DFT results

With r²SCAN+rVV10, we obtain for P-3m1 BaMg2P2(10-11) on C2/c SrSiO3(11-1) a W_sep of 0.56 J m⁻², a shortest interfacial contact distance of 1.92 Å and an interfacial dipole energy of 0.24 eV.
Calculations on amorphous tantalum titanium oxide (Ti/(Ta+Ti) = 0.39) with r²SCAN with HSE06's shift (remark: a learned potential made the glass) yield a computed optical band gap E_g from the Tauc plot of 4.30 eV and a RI at 633 nm of 2.204.
With r²SCAN+rVV10, we obtain for cubic TaC(100) on a trigonal HfSe2(0001) substrate (remark: this method failed a lab check: work of separation) a W_sep of 0.871 J m⁻².
Calculations on CsRbCdCl4 [I4mm] with r²SCAN+rVV10 yield an occupation n_5p per Cs atom of 6.0, a DOS-weighted average of E − E_VBM over occupied Cs 5p states of -5.98 eV, an occupation n_4p per Rb atom of 6.0, a DOS-weighted average of E − E_VBM over occupied Rb 4p states of -8.76 eV, an occupation n_4d per Cd atom of 10 and a DOS-weighted average of E − E_VBM over occupied Cd 4d states of -6.52 eV.
Calculations on MoF3 [R-3c] (at 300 K) with r²SCAN+U yield a lattice thermal conductivity κ_L of an individual 100 nm crystallite along the a axis of 5.7 W/(m·K), an intragrain lattice thermal conductivity along b for a grain size of 100 nm of 5.7 W/(m·K) and a lattice contribution to the thermal conductivity along c within one grain of size 100 nm of 9.4 W/(m·K).
Calculations on Sc12MgIn3 [P4/mmm] with r2SCAN yield an average Bader charge of Sc of 0.72 e and an average Bader charge of In of -2.45 e.
With r²SCAN+rVV10, we obtain for amorphous titanium lanthanum aluminum oxide (La/(Ti+La+Al) = 0.34, Al/(Ti+La+Al) = 0.26) (remark: a learned potential made the glass) a volumetric mass density of 4.73 g cm⁻³.
Measurements on Cd2Re2O7 (Fd-3m) find a = 10.236 Å (phase I, cubic pyrochlore, 250 K, diffraction). Calculations on cubic pyrochlore Cd2Re2O7 with r²SCAN+rVV10 yield an a of 10.199 Å.
With r2SCAN, we obtain for YPt2CuAl [I-4m2] a R at λ = 450 nm of 47 %, a R at λ = 550 nm of 50 %, a R at λ = 633 nm of 61 % and a R at λ = 650 nm of 62 %.
Calculations on SrAgAuIn [R3m] with r2SCAN yield an occupation n_4d per Ag atom of 9.8, an E_F-referenced center of mass of the occupied Ag 4d partial DOS of -5.14 eV, an occupation n_5d per Au atom of 9.7, an E_F-referenced center of mass of the occupied Au 5d partial DOS of -4.73 eV, an occupation n_5s per In atom of 1.5 and an E_F-referenced center of mass of the occupied In 5s partial DOS of -5.84 eV.
Calculations on Sr2CuGe2O7 [P-42_1m] with r²SCAN shifted to the HSE06 gap yield an ordinary refractive index at 589 nm of 1.72 and a refractive index n_c at 589 nm of 1.70.
Calculations on NaNpSnBr6 [P-31c] with r²SCAN+U yield a computed E_g of 2.5 eV.